Calculated properties

Ga2Co (Fddd) was studied in r2SCAN, where its elastic tensor component C44 equals 33.2 GPa, its elastic tensor component C55 equals 33.4 GPa and its elastic tensor component C66 equals 42.8 GPa.
Within r2SCAN+rVV10, P63/mmc BN(0001) on P-6m2 WC(11-20) (remark: an idealized interface; this method failed its lab check) is found to have an ion-relaxed inverse interfacial capacitance C_i⁻¹ of -3.5 m²/F and an interface contribution to EOT (relaxed ions) of -1.2 Å.
TaTi2Mg6O5N4 (P-3m1) was studied in r2SCAN, where its mean atomic volume equals 9.6 Å³ per atom.
GdTaO4 (P2/c) was studied in M06-SX, where its net magnetic moment μ equals 1.17 Bohr magnetons per atom. Measurements on GdTaO4 (C2/c) find a saturation moment per atom of 1.147 μB (powder, saturating magnetisation at 2 K and 9 T).
Within r2SCAN, Rh2Sc3Y2 (C2/m) is found to have a mean net atomic charge of Y from Bader analysis of 1.21 e, a mean net atomic charge of Sc from Bader analysis of 1.03 e and a mean net atomic charge of Rh from Bader analysis of -2.76 e.
layered CoLiO2 (R-3m) (600 K) was studied in r2SCAN+U, where its lattice thermal conductivity along the a axis equals 16 W m-1 K-1, its b-direction phonon thermal conductivity k_ph equals 16 W m-1 K-1 and its phonon thermal conductivity parallel to c equals 3.7 W m-1 K-1.
A Cr dopant on a Pt site in L12 PtFe3 (1-in-8 replacement) was studied in r2SCAN (remark: doubtful), where its a-axis length equals 3.735 Å, its mean dopant-site bond length (CN = 12) equals 2.624 Å and its relative variation of the volume per atom equals -0.693 %.
Within r2SCAN, Ga2Zn2Au2Ca (R-3m) is found to have a shortest Au–Ga bond length of 2.53 Å, a shortest Au–Zn bond length of 2.64 Å and a shortest Ca–Ga bond length of 3.17 Å.
Within rVV10, beta-V2O5 ((001) biaxial strain, ε = +2.4%) (remark: without LO-TO splitting) is found to have an ω_max(Γ) of 1038 1/cm. In experiments on unstrained V2O5 (P21/m), the highest zone-centre phonon is 1017 cm⁻¹ (powder, Raman spectroscopy).
Within HSE06+SOC, Li7Ge2 (Cmmm) is found to have an undoped Seebeck coefficient at 300 K of -3 μV K⁻¹, an undoped Seebeck coefficient at 600 K of -6 μV K⁻¹ and an undoped Seebeck coefficient at 900 K of -8 μV K⁻¹.
Within PBEsol, GaAlAsBi (P3m1) (remark: metallic, and in good metals electrons carry most of the heat; the lattice part leaves out scattering by electrons, so may be too high) is found to have a frequency of the lowest Γ-point optical mode (negative values denote imaginary frequencies) of 24.93 1/cm, an average κ_L at 300 K of 4.691 W m-1 K-1, a lattice thermal conductivity κ_⊥ (normal to c) at 300 K of 5.765 W m-1 K-1 and a Tr(κ_L)/3 at 300 K with zero isotopic mass variance of 4.706 W m-1 K-1.
Pb2HgCl4 (C2/m) was studied in r2SCAN, where its average ε_∞ equals 3.779 and its orientationally averaged refractive index in the long-wavelength limit equals 1.944.
Ti2GeH (I4/mcm) was studied in r2SCAN, where its net magnetic moment μ equals 0.00 Bohr magnetons per atom.
Within r2SCAN+rVV10, HgAgCsTe2 (C2/m) is found to have a computed bandgap of 0.55 eV.
Within r2SCAN, SnFeHf3 (P2_1/m) is found to have a Fe-site μ_spin magnitude (incl. SOC) of 1.45 Bohr magnetons.
The (10-17) surface of La2CCl (R-3m) was studied in r2SCAN, where its work function equals 2.38 eV.
Within MS-B86bl, Ag2NaLiI4 (I-42m) (remark: doubtful: it includes the strain energy of another functional's geometry) is found to have a heat of formation of -0.75 eV atom⁻¹.
Within r2SCAN, IrY2Si3 (Fmmm) is found to have a plasma frequency ω_p of 2.47 eV, an RMS Fermi velocity of 3.99 ×10⁵ m/s, a resistivity–mean free path product (ρλ) of 34.6 ×10⁻¹⁶ Ω m², a lowest plasma frequency ω_p of 2.23 eV, a max. plasma freq. of 2.60 eV and a resistivity–mean free path product along the best axis of 30.4 ×10⁻¹⁶ Ω m².
Within r2SCAN with HSE06 band edges, a N self-interstitial in orthorhombic SnMgN2 (remark: further charges may be stable) is found to have a zero-phonon energy for hole capture at a centre of charge 0 of 1.64 eV, a relaxation energy for hole capture in charge state 0 of 0.84 eV, a peak emission energy E_em for hole capture at charge 0 (if radiative) of 0.80 eV and a full width at half maximum of the emission band at 300 K for hole capture at charge 0 of 0.66 eV.
TiCr2FeO6 (P1) was studied in r2SCAN+U, where its mean atomic volume equals 10.1 Å³ per atom.
Within r2SCAN+U, Cu2K3HP4O14 (P-1) is found to have an EFG tensor eigenvalue V_zz for Cu of -19.2 ×10²¹ V/m², a quadrupole asymmetry parameter for copper of 0.14, a Cu quadrupolar coupling magnitude of 102 MHz, a highest nuclear quadrupole resonance frequency of copper of 51.3 MHz, an EFG tensor eigenvalue V_zz for H of 0.47 ×10²¹ V/m² and a quadrupole asymmetry parameter for hydrogen of 0.29.
Within r2SCAN+U+rVV10, CoBr2·2H2O (C2/m) is found to have a band gap pressure coefficient of 2.3 meV/GPa, a computed band-gap deformation potential dE_g/d ln V of -0.05 eV, a computed slope of the minimum direct gap vs. ln(V/V_0) of -0.18 eV, a logarithmic volume derivative of the magnetic moment of 0.02 and a bulk modulus B of 20.4 GPa.
Within HSE06, orpiment (As2S3) (P2_1/c) is found to have a computed smallest direct band-gap energy E_g,dir of 2.94 eV and a computed E_g^SOC of 2.71 eV. In the lab, As2S3 (P21/c) shows a band gap of 2.7 eV (monoclinic alpha (orpiment), optical absorption). In the lab, As2S3 (phase not stated) shows a smallest direct gap of 2.8 eV (single crystal, absorption).
BiNi6Y12 (Im-3) was studied in r2SCAN, where its net μ_spin (SOC) equals 1.45 μB per formula unit.